Simulation summary

GeHf3O8 (space group P-43m, cubic) by DFT-r2SCAN => V(300 K) 10.75 Å³/atom, mass density at 300 K 9.48 g/cm³, static bulk modulus B0 248 GPa, inverse compressibility at 0 K 243 GPa, inverse compressibility at 300 K 241 GPa, Cp(300 K) 222 J/(mol K)
AlCo4Fe3 (space group P4/mmm, tetragonal) by DFT-r2SCAN => V(300 K) 11.55 Å³/atom, mass density at 300 K 7.73 g/cm³, static bulk modulus B0 202 GPa, inverse compressibility at 0 K 198 GPa, inverse compressibility at 300 K 194 GPa, Cp(300 K) 180.8 J/(mol K)
VSe (space group P63/mmc) by DFT-r2SCAN => V(300 K) 18.63 Å³/atom, mass density at 300 K 5.79 g/cm³, static bulk modulus B0 83 GPa, inverse compressibility at 0 K 82 GPa, inverse compressibility at 300 K 80 GPa, Cp(300 K) 47.4 J/(mol K) [experiment: volume 16.59 Å³/atom (diffraction)]
As3Be2PSi2 (space group C2, monoclinic) by DFT-r2SCAN => V(300 K) 18.50 Å³/atom, mass density at 300 K 3.70 g/cm³, static bulk modulus B0 88 GPa, inverse compressibility at 0 K 86 GPa, inverse compressibility at 300 K 85 GPa, Cp(300 K) 160.8 J/(mol K)
tin(IV) sulfide (SnS2) (space group Fd-3m, cubic) by DFT-r2SCAN => V(300 K) 23.94 Å³/atom, mass density at 300 K 4.23 g/cm³, static bulk modulus B0 45 GPa, inverse compressibility at 0 K 44 GPa, inverse compressibility at 300 K 44 GPa, Cp(300 K) 68.4 J/(mol K) [experiment: SnS2 (P-3m1): heat capacity 70.11 J/(mol K) (298.15 K, evaluated compilation); SnS2 (berndtite, P-3m1): density 4.5 g/cm³ (synthetic), bulk modulus 29 GPa (single crystal, linear P-V fit to 5 GPa, static compression)]
CGa2Mo2 (space group P6_3/mmc, hexagonal) by DFT-r2SCAN => V(300 K) 14.59 Å³/atom, mass density at 300 K 7.82 g/cm³, static bulk modulus B0 159 GPa, inverse compressibility at 0 K 156 GPa, inverse compressibility at 300 K 154 GPa, Cp(300 K) 109.5 J/(mol K) [experiment: bulk modulus 139 GPa (synchrotron X-ray diffraction in a diamond anvil cell)]
awaruite (FeNi3) by DFT-r2SCAN => V(300 K) 10.97 Å³/atom, mass density at 300 K 8.78 g/cm³, static bulk modulus B0 212 GPa, inverse compressibility at 0 K 207 GPa, inverse compressibility at 300 K 202 GPa, Cp(300 K) 94.4 J/(mol K) [experiment: volume 11.14 Å³/atom (diffraction)]
YBi2Cu2O4Se2 (space group I4/mmm) by r2SCAN+rVV10 => V(300 K) 16.78 Å³/atom, mass density at 300 K 7.70 g/cm³, static bulk modulus B0 72 GPa, inverse compressibility at 0 K 70 GPa, inverse compressibility at 300 K 67 GPa, Cp(300 K) 248 J/(mol K) [experiment: volume 16.58 Å³/atom (diffraction)]
CaAg2 (space group Imma) by DFT-r2SCAN => V(300 K) 23.43 Å³/atom, mass density at 300 K 6.04 g/cm³, static bulk modulus B0 54 GPa, inverse compressibility at 0 K 53 GPa, inverse compressibility at 300 K 50 GPa, Cp(300 K) 75.6 J/(mol K) [experiment: volume 23.05 Å³/atom (diffraction)]
Al10MgO16 (space group R3m, rhombohedral) by DFT-r2SCAN => V(300 K) 9.39 Å³/atom, mass density at 300 K 3.60 g/cm³, static bulk modulus B0 208 GPa, inverse compressibility at 0 K 201 GPa, inverse compressibility at 300 K 200 GPa, Cp(300 K) 437 J/(mol K)
BCuS2 (space group I-42d, tetragonal) by DFT-r2SCAN => V(300 K) 14.24 Å³/atom, mass density at 300 K 4.04 g/cm³, static bulk modulus B0 123 GPa, inverse compressibility at 0 K 119 GPa, inverse compressibility at 300 K 117 GPa, Cp(300 K) 79.2 J/(mol K)
CaNi4O8 (space group R-3m, rhombohedral) by r2SCAN+U => V(300 K) 12.04 Å³/atom, mass density at 300 K 4.27 g/cm³, static bulk modulus B0 99 GPa, inverse compressibility at 0 K 96 GPa, inverse compressibility at 300 K 95 GPa, Cp(300 K) 229 J/(mol K)